Calculated properties

| Crystal | Space group | System | experiment | Functional | Remark | Result |
|---|---|---|---|---|---|---|
| CsHg₂GaSe₄ (001) | I222 | 4.6-Å-thick slab | - | HISS | - | surface ionization energy 6.36 eV |
| BaV₂O₆ (barium metavanadate) | C2/m | - | - | r2SCAN meta-GGA | - | energy offset between the first and second valence bands 0.17 eV |
| Ti₂N₂F | I4/mmm | - | - | r2SCAN with the coupling to phonons | - | linear specific heat coefficient at the r2SCAN level 7.20 mJ/(mol K²) |
| V₂Se₅ | Pmmn | - | - | optB88-vdW | - | calculated direct band gap 0.330 eV |
| BaB₄O₇ (barium tetraborate) | Pnma | - | BaB4O7 (P21/c): refractive index 1.594 (powder, at 589 nm, least principal value, grain immersion in white light) | r2SCAN meta-GGA | - | ion-clamped dielectric constant 3.15; ionic part of the relative permittivity 5.87; refractive index 1.77; optical anisotropy Δn 0.005; reflectivity below the band gap 0.078; electronic polarizability 10.6 Å³ per formula unit |
| alpha-tungsten diphosphide | - | - | - | PBEsol + spin-orbit coupling | - | intrinsic resistivity at 300 K 50.0 micro-ohm cm |
| AlNbO₄ (aluminum niobate) | P2/c | (100) plane strained biaxially by +1% | - | DFT-LDA | - | atomic volume 10.0 A^3/atom |
| Al₄C₂SeS | I-4 | Se vacancy defect (v_Se), at the allowed chemical potentials that minimize its formation energy | - | r2SCAN with HSE06 band edges | further charges may be stable | formation energy at the VBM for charge state +2 -0.53 eV; formation energy at the VBM for charge state +1 0.79 eV; formation energy at the VBM for charge state 0 2.37 eV |
| Ba₂AlTe₄ | P2₁/m | - | - | r2SCAN+rVV10 | - | heat of formation -1.43 eV per atom |
| Zr₂NiAl | P-1 | - | - | r2SCAN meta-GGA | - | CIELAB lightness 78; CIELAB red-green coordinate a* 2; b* value 4; CIELAB chroma 4 |
| Sr₂SnS₃F₂ | Pnma | - | - | r2SCAN meta-GGA | - | avg. on-site spring constant k of Sr 89 N/m; avg. on-site spring constant k of Sn 239 N/m; avg. on-site spring constant k of S 118 N/m; avg. on-site spring constant k of F 67 N/m |
| SmScO3 | Pnma | (100) surface | - | r2SCAN+rVV10 | 4f levels left out | surface semilocal EA 1.48 eV; surface semilocal IP 6.48 eV |
| Ti₃V₂CN₄ | I4mm | neutral Ti vacancy defect (Va_Ti) (site 3 of 3), 50 atoms per supercell, pure elements as reference | - | r2SCAN meta-GGA | - | E_form 3.90 eV |
| MoSe2 | P-6m2 | at 1 GPa | MoSe2 (P63/mmc) at ambient pressure: density 6.9 g/cm³ | HSE06+D3 | - | lattice constant a 3.252 angstrom; cell length c 19.83 angstrom; density ρ 6.966 g/cm^3; average distance from each atom to its closest neighbor 2.502 angstrom; minimum first-shell distance around Mo 2.502 angstrom; maximum first-shell bond length around molybdenum 2.502 angstrom |
| MgCuAu₂ | Fm-3m | - | - | r2SCAN meta-GGA | - | C11 121 GPa; C12 120 GPa; C44 62.6 GPa |
| Cr₂USe₆ | C2/m | - | - | r2SCAN+rVV10 | - | magnetization 0.33 T |
| NbRh₂ | Fd-3m | - | - | HSE06 hybrid DFT | - | lowest zone-center optical phonon frequency (negative if imaginary) -141.3 cm^-1 |
| BaBe₂Si₂O₇ | Pmn2₁ | antisite Be on the Si sublattice (Be_Si), at the allowed chemical potentials that minimize its formation energy | - | r2SCAN with HSE06 band edges | further charges may be stable | formation energy at the VBM for charge state 0 3.00 eV; formation energy at the VBM for charge state -1 5.19 eV; formation energy at the VBM for charge state -2 8.12 eV |
| Mn₂RuSi | Pmm2 | - | - | r2SCAN meta-GGA | - | Mn 3d PDOS at EF (states/eV/Mn atom) 0.51; Ru 4d PDOS at EF (states/eV/Ru atom) 0.55; Si 3p PDOS at EF (states/eV/Si atom) 0.22 |
| C₁₁H₉Cl₂N₃O | P-1 | - | - | r2SCAN+rVV10 shifted to the HSE06 gap | - | direct absorption edge (α = 1 μm⁻¹) 3.85 eV; calculated onset–gap separation (E_onset − E_gap) 0.04 eV; direct absorption edge (α = 10 μm⁻¹) 4.31 eV; direct absorption coefficient at 589 nm 0.00 per μm; theoretical maximum power conversion efficiency of a 0.5 μm thick solar cell from direct absorption 0.2 % |
| Ag3AlGa2O6 | C2/m | +2% uniaxial strain along [001] | - | GW (G0W0@PBEsol) | - | calculated band gap 2.03 eV |
| MgVCoPd5 | P4/mmm | - | - | DFT (PBEsol) | - | incompressibility 177 GPa |
| Ba3Rh7B2 | R-3m | - | - | r2SCAN meta-GGA | - | density ρ 9.14 g/cm^3; signed distance to the hull of all other phases (positive above) -10 meV/atom; cohesive energy 5.07 eV per atom; electronic density of states at the Fermi level N(EF) 0.52 per eV per atom |
| Li3AlTe3 | Cmc21 | - | - | r2SCAN+rVV10 | - | atomic volume 26.8 A^3/atom |